Simulation summary

revTPSS gives bcc Ba (remark: doubtful) an average electron speed at the Fermi level of 3.476 10⁵ m/s.

r2SCAN+rVV10 predicts that SrHg3 (space group P4/mbm) has a formation energy of -0.4 eV atom⁻¹.

PBEsol gives corundum-type Ti2O3 (+1.5% uniaxial strain along [0001], other dimensions held) an E(ε) − E(0) of 2.199 meV atom⁻¹ and a tension-positive uniaxial stress of 4.875 GPa.

HSE06 gives CaMgSn2O6 (space group R3) a calculated bandgap of 4.0 eV.

r2SCAN+D3(BJ) gives BPS4 (space group I222) (remark: doubtful: it includes the strain energy of another functional's geometry) a formation energy of -0.4 eV atom⁻¹.

PBE predicts that TaTi4C5 (space group R-3m) (+0.75% biaxial strain in the (0001) plane) has a density of states N(E) averaged over approximately EF ± 0.2 eV of 0.213 states/eV per atom.

PBEsol predicts that fluorite-type AuIn2 (-2% biaxial strain in the (001) plane) has a resistivity–mean free path product in the basal plane of 11.64 10⁻¹⁶ Ω m², a c-axis resistivity scaling figure of merit (ρ0λ) of 10.43 10⁻¹⁶ Ω m² and a mean in-plane stress σ∥ (positive = tensile) of -1.570 GPa.

r2SCANh predicts that LiAlP2 (space group C2221) has a formation energy of -0.4 eV atom⁻¹.

r2SCAN gives CeMo3Ru3B5 (space group P-6) a crystallographic density Dx of 8.87 g/cc, a formation energy with respect to competing phases of 322 meV atom⁻¹, a crystal binding energy relative to isolated atoms of 6.10 eV atom⁻¹ and an electronic density of states at the Fermi level N(EF) of 0.75 per eV per atom.

As measured, Cs2S (Pnma) has a density of 4.19 g/cm³ (direct density measurement) and a cohesive energy of 2.76 eV per atom (298 K). r2SCAN+rVV10 predicts that Cs2S (space group P6_3/mmc) has a crystallographic density Dx of 4.47 g/cc, a formation energy with respect to competing phases of 34 meV atom⁻¹ and a crystal binding energy relative to isolated atoms of 2.79 eV atom⁻¹.

PET-OMAD-S (machine-learned potential) gives Ga3P2As (space group I-4m2) an average volume per atom of 21 Å3/atom.

PBEsol gives RbNaLi2Se4 (space group P-6m2) (1 + 1 superlattice) a crystallographic density Dx of 3.633 g/cc, a nearest-neighbor distance averaged over all atoms of 2.775 Å, an a of 4.830 Å, a unit-cell edge length c of 9.914 Å, an average nearest-neighbor distance around Na (CN = 6) of 3.048 Å and an average nearest-neighbor distance around Rb (CN = 6) of 3.064 Å.

As measured, In (I4/mmm) has a volume of 26.14 Å³/atom (diffraction). PBE gives In (space group Cmce) an average volume per atom of 30 Å3/atom.

r2SCAN+rVV10 gives RbK2GaBi2 (space group Ibam) a magnetic moment per atom of 0.0 μB per atom.

PBE+D3(BJ) gives W3MoS8 (space group P-6m2) (at 1.5 GPa) a direction-averaged hole mass mh (harmonic mean) of 0.620 m0.

r2SCAN gives Na2Bi2MnTe5 (space group P2/m) an average volume per atom of 33 Å3/atom.

r2SCAN+rVV10 gives BiMgO2I (space group P4mm) a crystallographic density Dx of 6.29 g/cc, a formation energy with respect to competing phases of 106 meV atom⁻¹ and a crystal binding energy relative to isolated atoms of 4.07 eV atom⁻¹.

PET-OMat predicts that Pa2Ru3Si (space group R-3m) (temperature: 1600) has a linear thermal expansivity α averaged over 300–1600 K in MD with a foundation potential of 10.7 10⁻⁶/K and a thermal expansion anisotropy (max − min over the cell axes) from 300 K to 1600 K in MD with a universal interatomic potential of 13.0 10⁻⁶/K.

As measured, Sm2S3 (Pnma) has a density of 5.87 g/cm³ (type A). PBE predicts that α-Sm2S3 (space group Pnma) has a crystallographic density Dx of 5.73 g/cc and a formation energy with respect to competing phases of -37 meV atom⁻¹.

r2SCAN+rVV10 gives BaBiI (space group P4/nmm) a crystallographic density Dx of 6.76 g/cc, a formation energy with respect to competing phases of 12 meV atom⁻¹, a crystal binding energy relative to isolated atoms of 3.54 eV atom⁻¹ and an electronic density of states at the Fermi level N(EF) of 0.14 per eV per atom.

PBEsol predicts that Pb2MgSe2Te (space group I4/mmm) has a formation energy of -0.6 eV atom⁻¹.

r2SCAN gives BaCu4As2 (space group R-3m) a formation energy of -0.4 eV atom⁻¹.

When GdCrS3 (monoclinic, P21/c) is measured, the density is 5.29 g/cm³ (X-ray density). PBE gives GdCrS3 (space group Cmcm) a crystallographic density Dx of 5.40 g/cc, a formation energy with respect to competing phases of 22 meV atom⁻¹ and a crystal binding energy relative to isolated atoms of 4.79 eV atom⁻¹.

PBEsol+DMFT at 600 K, paramagnetic gives Ba3Cr2O8 (space group C2) (double counting: following, kelvin: 600) a paramagnetic DFT+DMFT gap of 0.0 eV, a DFT+DMFT mass enhancement factor of 2.2, a Sommerfeld coefficient γ per formula unit from DMFT of 94.9 mJ/(mol K²), a maximum single-axis long-lived local moment of the paramagnetic phase from DMFT of 0.9 μ_B and a largest instantaneous local magnetic moment along one axis from DMFT of 1.79 μ_B.

rev-vdW-DF2 gives GeBi2Sb2Te7 (space group P-3m1) (-3% uniaxial strain along [11-20]) an E(ε) − E(0) of 5.293 meV atom⁻¹ and a tension-positive uniaxial stress of -1.724 GPa.

HSE06 gives InBNP (space group P3m1) a calculated bandgap of 0.7 eV.

r2SCAN+U gives LiLa2MnO6 (space group R-3) a magnetic moment per atom of 0.2 μB per atom.

r2SCAN, against HSE06's band edges gives interstitial H in Ag3PS4 (space group Pmn21) a donor CTL below the CB minimum of 0.83 eV, a Hi acceptor level above the VBM of 1.42 eV and a min(ET − EV, EC − ET) for the deepest defect level of 0.83 eV.

PBEsol gives BaCO3 (space group R3m) a calculated minimum direct band gap of 4.675 eV.

HSE06 gives ZnWN2 (space group P6_3mc) an average volume per atom of 10 Å3/atom.

r2SCAN with independent particles and HSE06's gap, at 280 nm predicts that RbBF4 (space group I4_1/amd) (gap: HSE06, wavelength: 280, thickness: 500) has a real part of the refractive index at 280 nm (provided the direct gap exceeds the photon energy) of 1.38 and a refractive-index anisotropy Δn at 280 nm (when below the direct energy gap) of 0.000.

PBEsol gives ScH2 (space group Fm-3m) (on the lattice of LuH2) (remark: without LO-TO splitting) a highest phonon wavenumber at q = 0 (without LO–TO splitting) of 1045 cm-1.